First-principles data

formula  space group  measured  method  heat capacity at constant volume (50 K) [J/(mol K)]  heat capacity at constant volume (100 K) [J/(mol K)]  heat capacity at constant volume (200 K) [J/(mol K)]  heat capacity at constant volume (298 K) [J/(mol K)]  heat capacity at constant volume (600 K) [J/(mol K)]  heat capacity at constant volume (1000 K) [J/(mol K)]
Pr3Si2S8I  C2/c  -  r2SCAN meta-GGA  92  188  273  308  337  344
MnVF4  Cmmm  -  r²SCAN+U  22.8  61.8  109.8  128.4  144.0  147.6
hexagonal Pd2Ge  P-62m  -  r2SCAN meta-GGA  28.5  53.4  68.1  71.7  74.1  74.4
Gd3WO6(BO3)  P63  -  r2SCAN meta-GGA  48  116  204  255  315  335
BaP4O11  P21/c  -  r2SCAN meta-GGA  62  117  197  251  336  373
monoclinic barium disilicate (BaSi2O5)  -  BaSi2O5 (Pnma): heat capacity 134.2 J/(mol K) (298 K)  r2SCAN meta-GGA  29.6  61.6  104.8  132.0  172.8  188.8
MgZnSeS  R3m  -  r2SCAN meta-GGA  24.8  54.4  82.0  90.8  97.6  98.8
SrMnSeO6  P312  -  r²SCAN+U  21.6  56.7  118.8  159.3  203.4  216.9
BaMn2Sb2  I4/mmm  heat capacity 127 J/(mol K) (tetragonal ThCr2Si2-type, 300 K, PPMS calorimetry)  r²SCAN+rVV10  57.5  95.5  116.0  120.5  123.5  124.5
BiCrNbO6  Cmm2  -  r²SCAN+U  25.2  68.4  136.8  172.8  208.8  218.7
WMo3Te2S6  P-6m2  -  r²SCAN+rVV10  47  126  224  260  289  295
dithorium oxide phosphate (Th2O(PO4)2)  Cmce  -  r2SCAN meta-GGA  51  114  183  225  286  308
B-gadolinia (Gd2O3)  -  heat capacity 106.7 J/(mol K) (monoclinic, 298 K)  r2SCAN meta-GGA  22.5  51.0  87.5  104.0  119.0  122.5
Sc2W3O12  Pbcn  -  r2SCAN meta-GGA  76  160  262  314  382  408
laurionite-type barium hydroxychloride (Ba(OH)Cl)  -  -  r2SCAN meta-GGA  26.4  50.4  69.6  78.0  87.2  90.8
tetragonal zircon BiVO4  I41/amd  -  r2SCAN meta-GGA  30.6  62.4  97.8  115.8  138.0  145.2
Ba2HfSe2S2  I4/mmm  -  r²SCAN+rVV10  79.1  128.1  157.5  165.9  172.2  173.6
Sr3LaMnCrO8  Amm2  -  r²SCAN+U  43  126  232  283  329  342
CdAl4As4S  R3m  -  r2SCAN meta-GGA  56  122  195  221  242  247
Nd2AlO3N  I4mm  -  r2SCAN meta-GGA  21.0  56.7  107.8  135.1  162.4  170.1
Ag2C2O5  P1  -  r2SCAN meta-GGA  56.7  93.6  126.0  147.6  188.1  207.9
Sr2YMoO6  P21/c  -  r²SCAN+U  40  99  171  204  236  244
ZrNbP  Pnma  -  r2SCAN meta-GGA  9.6  34.5  59.1  66.9  72.6  74.1
lithium niobite (LiNbO2)  -  -  r2SCAN meta-GGA  3.2  18.4  54.4  74.0  92.4  96.8